compound & space group & functional & result & measured \\
\hline
BaVO2(PO4) & P21/c & DFT-r2SCAN & mean atomic volume 14 Å³ per atom & volume 13.70 Å³/atom (diffraction) \\
CoGaV3Se8 & R3m & DFT-r2SCAN & site magnetic moment (max.) 2.16 Bohr magnetons; saturation magnetization 0.00 T; ferromagnetic stabilization energy relative to the lowest competing magnetic order -11 meV per magnetic atom & - \\